Calculated properties

Within DFT (PBEsol), Ca2Ag2Al (Immm) is found to have an elastic Debye temperature of 266.9 K. Within DD-r2SCANH, CuGaClBr₃ (P1) is found to have a calculated band gap of 4.48 eV. KPaVO₅ (C2/c) was studied in r2SCAN meta-GGA, where its electron mass (at 13° from [101]) equals 3.3 m_e, its electron mass (along b) equals 3.7 m_e and its electron mass (at 8° from [10−1]) equals 8.0 m_e. Within a hybrid's calculation of manganese's light (HSE06 ΔSCF on r2SCAN+U's structure, scaled to measurement), ordered MgSe₀.₂S₀.₈ (I4/mmm) is found to have an energy of Mn²⁺'s emission of 1.872 eV. Within TM, SrNiIn (Pnma) is found to have a calculated band gap of 0.00 eV. Within r2SCAN+rVV10, Sr5Ca3Te8 (R-3m) (at 600 K) is found to have a lattice thermal conductivity within one 100 nm grain (a) of 2.2 W/(m K), a lattice thermal conductivity within one 100 nm grain (b) of 2.2 W/(m K) and a lattice thermal conductivity within one 100 nm grain (c) of 2.3 W/(m K). Within r2SCAN meta-GGA, Sr₂Ag₃Zn₄Al (P4̄m2) is found to have a colour CIELAB (L*) of 90, a colour CIELAB (a*) of -1, a colour CIELAB (b*) of 7 and a colour CIELAB (C*) of 7. Within HSE06 hybrid DFT, a Cu monovacancy in CuGa₂AsS₂ (I4̄m2) is found to have a transition level above valence band (0/-1) of 0.07 eV and a transition level below conduction band (0/-1) of 1.09 eV. Within r2SCAN meta-GGA, Pd₂HfSb (P6₃/mmc) is found to have a unscreened plasma energy of free electrons of 3.75 eV, a least unscreened plasma energy over polarisations of 2.25 eV, a lowest plasmon of 13.49 eV, a sunlight absorbed by an opaque piece of 51 %, a daylight through a 10 nm film of 25 % and a width of hyperbolic range of 0.00 eV. Within r2SCAN+rVV10, C₃H₅ClN₄O₄ (P2₁/c) is found to have a field gradient Vzz (Cl) of 40.7 ×10²¹ V/m², a field gradient's asymmetry (Cl) of 0.07, a quadrupole coupling size (Cl) of 80.5 MHz and a highest NQR line (Cl) of 40.3 MHz. Within r2SCAN meta-GGA, Zr2Ni2Ag (P4/mbm) is found to have a shear modulus of 54.4 GPa, a Young's modulus of 145 GPa, a Poisson ratio of 0.33, a density of 8.22 g/cm³, a hydrostatic bulk modulus of 143 GPa and a universal anisotropy index of 0.13. Within r2SCAN meta-GGA, Cd₂OSe (Pnma) is found to have a mean phonon frequency (Cd) of 103 cm-1, a mean phonon frequency (O) of 373 cm-1 and a mean phonon frequency (Se) of 125 cm-1.